Computed values

## Pd₂Y₅Er₂Te₂ (Imm2)
DFT-r2SCAN results
F_vib(50 K): 19 meV atom⁻¹
F_vib(100 K): 12 meV atom⁻¹
F_vib(200 K): -16 meV atom⁻¹
F_vib(298 K): -56 meV atom⁻¹
F_vib(600 K): -223 meV atom⁻¹
F_vib(1000 K): -504 meV atom⁻¹

## Al₅Cu₂NiIr₂ (Cm)
MACE-MPA-0 (machine-learned potential) results
cell volume per atom: 14.6 Å³/atom

## Ni₉Fe₂Mo (P4/mmm)
DFT-r2SCAN results
average net Bader charge per Mo atom: 0.76 e
average net Bader charge per Fe atom: 0.53 e
average net Bader charge per Ni atom: -0.20 e

## tetragonal K₂PtCl₄(001)/monoclinic HfZrO₄(001) [ferroelectric hafnia (100)]
r²SCAN+rVV10 with HSE06 band edges results
hole barrier from K₂PtCl₄ into HfZrO₄: 3.77 eV
electron barrier from HfZrO₄ into K₂PtCl₄: 1.12 eV

## CuBa₂F₆ (I4/mmm)
DFT-r2SCAN results
shear elastic modulus: 28.2 GPa
modulus of elasticity: 74.2 GPa
lateral contraction ratio ν: 0.32
crystallographic density Dx: 5.60 g/cc
B: 67.1 GPa
AU: 0.21

## Li16Ta2ON8 (R-3)
DFT-HSE06 results
calculated Eg: 4.50 eV

## amorphous Ga₇Se₁₅Te₇₈
r²SCAN with HSE06's shift results
remark: a learned potential made the glass
index of refraction at 1550 nm: 4.359

## Amm2 KNbO3(010) on I-42d CuInSe2(110)
r²SCAN+rVV10 with HSE06 band edges results
hole barrier from KNbO₃ into CuInSe₂: -2.94 eV
electron barrier from CuInSe₂ into KNbO₃: -0.394 eV

## V₄TaSb₄ (I4/m)
r²SCAN with spin–orbit coupling results
MAE: 0.48 meV per magnetic atom

## In₂Zn₂Lu₃Y (I4mm)
SevenNet-l3i5 (machine-learned potential) results
remark: doubtful: it relaxed to a cell whose proportions differ from the given one's by over 8%
transverse sound velocity vt of the polycrystalline aggregate: 1.349 km/s
elastic-constant Debye temperature TD: 157.7 K

## AlPtZr₄ (I422)
DFT-r2SCAN results
imaginary part of the interband dielectric function at 3 eV: 12
imaginary part of the interband dielectric function at 5 eV: 10

## ZrFeAl (Imma)
DFT-r2SCAN results
average net Bader charge per Zr atom: 1.19 e
average net Bader charge per Fe atom: -1.32 e
average net Bader charge per Al atom: 0.13 e

## Pt₅RuTi₂ (Pbam)
DFT-r2SCAN results
formation energy: -0.86 eV per atom

## Ca4GdO(BO3)3 (Cm)
r²SCAN and HSE06 results
max. thickness-shear k²: 8.3 %
maximum e31,f of a clamped film: 0.69 C m⁻²
highest piezoelectric harvester figure of merit: 4.9 GPa

## InCaF₅ (C2/c), interstitial H atom
r²SCAN with HSE06 band edges results
number of unpaired electrons in the +1 charge state: 0.00
number of unpaired electrons in the 0 charge state: 1
number of unpaired electrons in the -1 charge state: 0.00

## Im-3m W(100) on Fm-3m VN(100)
r²SCAN+rVV10 results
interfacial work of separation: 3.71 J/m^2
closest atomic contact across the interface: 2.08 Å

## V₂SSe₃ (Pmn2₁), +3% biaxial strain in the (001) plane
PBEsol+DMFT results
maximum PM-phase persistent d-shell moment: 0.908 Bohr magnetons
largest instantaneous d-shell magnetic moment: 1.973 Bohr magnetons
QP mass enhancement: 1.883

## Co2BC3 (Fmmm)
DFT-PBEsol results
B0: 260 GPa

## monolayer MoSSe (S side down) on NiTe2
r²SCAN+rVV10 results
rigid work of separation: 0.305 J/m^2
sheet-to-surface distance: 3.41 Å
contact work function: 4.66 eV
vacuum level change (sheet-covered minus bare surface): -0.559 eV

## SrLa2Se4 (Fd-3m)
r²SCAN+rVV10 results
NN Sr–Se separation: 2.98 Å
NN La–Se separation: 3.01 Å

## Na5AmO6 (C2/m)
DFT-r2SCAN results
B0: 61 GPa

## Zn₃VNb₂Ti₆ (Cmmm), -1.2% biaxial strain in the (001) plane
DFT-PBEsol results
softest optical mode frequency at q = 0 (negative if unstable): 50.19 cm^-1

## SnPd₃NiAg (R3m)
PBEsol+DMFT results
maximum PM-phase persistent d-shell moment: 0.781 Bohr magnetons
largest instantaneous d-shell magnetic moment: 1.042 Bohr magnetons

## Sr₂BaO₃ (Immm), negative charge carriers (e⁻)
r²SCAN with spin–orbit coupling results
peak thermoelectric power factor per relaxation time at room temperature: 10 ×10¹⁰ W/(m K² s)
peak thermoelectric power factor per relaxation time at 600 K: 29 ×10¹⁰ W/(m K² s)
peak thermoelectric power factor per relaxation time at 900 K: 50 ×10¹⁰ W/(m K² s)

## potassium bismuth disulfide (P3̄m1)
PET-OMAD-S+D3(BJ) (machine-learned potential) results
cell volume per atom: 25.6 Å³/atom
measured: KBiS2 (R-3m): volume = 27.18 Å³/atom (293 K, diffraction)

## YLiS₂ (R3̄m)
r²SCAN+rVV10 results
B0: 54 GPa

## CuBiO₂ (C2/m)
r²SCAN shifted to the HSE06 gap results
calculated optical absorption onset relative to Eg: 0.59 eV
energy at which direct absorption first reaches 10 per micrometre: 3.49 eV
direct optical absorption coefficient α at λ = 589 nm: 0.00 per μm
ideal solar conversion efficiency of a 0.5 micron thick PV cell without phonon-assisted absorption: 7.1 %

## YGdAs₂ (R3̄m)
r²SCAN+rVV10 results
net magnetic moment μ: 1.75 μB/atom

## baddeleyite (zirconium(IV) oxide), defect pair of C replacing O and Si replacing Zr
DFT-r2SCAN results
metastable (2+/+) level relative to the valence band maximum: 2.59 eV
metastable (+/0) level relative to the valence band maximum: 2.87 eV
metastable (0/-) level relative to the valence band maximum: 2.56 eV
metastable (-/2-) level relative to the valence band maximum: 2.59 eV

## amorphous ZnSnO3, H on O's site, mean over sites, Fermi level at the valence band's top, against H2 molecules and O2 molecules
DFT-HSE06 results
remark: this method failed its lab check; a learned potential made the glass
formation energy of the defect with charge +1: 0.74 eV

## IrSF (P3m1)
r²SCAN+rVV10 results
bulk modulus divided by modulus of rigidity: 1.63
longitudinal sound velocity: 3.64 km/s
sound velocity vT (shear mode): 2.11 km/s
mean sound velocity vm: 2.34 km/s
Debye temp.: 282 K
minimum lattice thermal conductivity: 0.71 W/(m·K)

## I4/mcm Hf2Ge(112) on Fm-3m Be2C(111)
r²SCAN+rVV10 results
closest atomic contact across the interface: 2.34 Å
interface dipole Δ: 0.534 eV